Simulation summary

LaOF (P4/nmm); r2SCAN+rVV10; formation energy: -4.2 eV per atom [observed: LaOF (R-3m): formation enthalpy -1211 kJ/mol (powder, 298 K, oxide melt drop solution calorimetry)]
wurtzite CdS (P6_3mc), -1% uniaxial deformation along [0001]; r2SCAN+D3(BJ)-ATM; volume: 25 Å³ per atom [observed: unstrained CdS (P63mc): volume 25.12 Å³/atom (diffraction)]
Hf2SnSe4Te2 (C2/m), on the lattice of Hf2TiSe4Te2; r2SCAN+D3(BJ); density of states within about 0.2 eV of the Fermi level: 0.199 states/eV per atom
Mo2IrCo2Pt3 (Pmm2); PET-OMat-S (machine-learned potential); formation energy: -0.2 eV per atom
Y6WO12 (R-3); r²SCAN; specific heat at 300 K: 0.417 J/(g K)
InSeCl (Pmmn), carriers: electrons, per-atom: 0.05; r²SCAN; superconducting temperature with 0.05 electrons per atom in r2SCAN: 7.5 K; superconducting temperature by anisotropic theory with 0.05 electrons per atom in r2SCAN: 7.8 K; electron-phonon coupling λ with 0.05 electrons per atom in r2SCAN: 1.04; logarithmic mean energy of the phonons that couple with 0.05 electrons per atom in r2SCAN: 8.3 meV
Mg3Sn5O8 (Cmm2); LDA; mean electron effective mass: 0.57 electron masses
Sr3CdRhO6 (R-3c); r²SCAN; electrons per atom (filled shells, Cd 4d): 9.9; band centre from the valence band top (filled shells, Cd 4d): -7.73 eV; electrons per atom (filled shells, Rh 4d): 7.0; band centre from the valence band top (filled shells, Rh 4d): -3.38 eV; electrons per atom (filled shells, O 2p): 5.2; band centre from the valence band top (filled shells, O 2p): -2.87 eV
Fm-3m Pd(111) on top of P4/mcc NbTe4(100), coincidence cell 3; r2SCAN+rVV10; work of separation: 1.67 J/m²; shortest distance across: 2.49 Å; contact potential: 0.552 eV
La4Ge3 (I-43d), neutral V_Ge, 28-atom simulation cell, Ge-rich chemical potentials; rSCAN (remark: doubtful: it includes the strain energy of another functional's geometry); formation energy: 2.9 eV
CuInTeS (Cc), electrons; HSE06 + spin-orbit coupling; Seebeck coefficient at 300 K (doping 1e+18 per cm³): -227 μV/K; Seebeck coefficient at 300 K (doping 1e+19 per cm³): -81 μV/K; Seebeck coefficient at 300 K (doping 1e+20 per cm³): -27 μV/K
ScZr2ZnN (P4/mmm); PBEsol; lowest optical phonon at the zone centre (negative if imaginary): 130.8 cm⁻¹
Li6CrF12 (R-3); r2SCAN shifted to the HSE06 gap; calculated onset above band gap: 0.04 eV; onset of direct absorption at 10 per μm: 1.46 eV; direct absorption at 589 nm: 41 per μm; efficiency of an ideal solar cell 0.5 μm thick by direct absorption: 31.4 %
AgMg2GaTe4 (I-42m); r2SCAN+rVV10; mean electron effective mass: 0.24 electron masses
ScAgZnSn (Pmmm); r²SCAN (remark: without LO-TO splitting); highest zone-center phonon frequency: 242 cm⁻¹
Ca2Ge7O16 (P-4b2), Zn_Ge; r2SCAN, against HSE06's band edges; defect's donor level, below the conduction-band bottom: 4.41 eV; defect's deepest level, from the nearer band edge: 2.46 eV
Th2N (R-3m); PBEsol; net magnetic moment: 0.0 μB per atom
Ca2Pd3Sb (R-3m); r²SCAN; mean Bader charge (Ca): 1.37 e; mean Bader charge (Pd): -0.81 e; mean Bader charge (Sb): -0.31 e
Ca2YW2O8(AsO4) (I41/a); r2SCAN+rVV10; calculated band gap: 4.3 eV
SrPdP (P6_3/mmc); r²SCAN; resistivity at 300 K: 26 μΩ cm
YbNiAl (P-62m); r²SCAN; nearest neighbours (Ni–Al): 2.53 Å; nearest neighbours (Yb–Ni): 2.83 Å
Cs2AuBi (Cmcm), +3% (100) biaxial strain, out-of-plane dimension fixed; HSE06 (remark: doubtful); hole mass (harmonic mean over directions): 1.330 m_e
RbRaAs (F-43m); r2SCAN, quasi-harmonic to first order; mean linear thermal expansion at 300 K by r2SCAN: 18.6 10⁻⁶/K; mean Grüneisen parameter at 300 K by r2SCAN: 1.26; thermal pressure coefficient at 300 K by r2SCAN: 1.16 MPa/K
P4mm BaTiO3(100) with a P6_3/mmc SrIn2P2(10-12) overlayer, coincidence cell 2; r2SCAN+rVV10 with HSE06 band edges; valence offset (film less substrate): 3.25 eV; conduction offset (film less substrate): 0.970 eV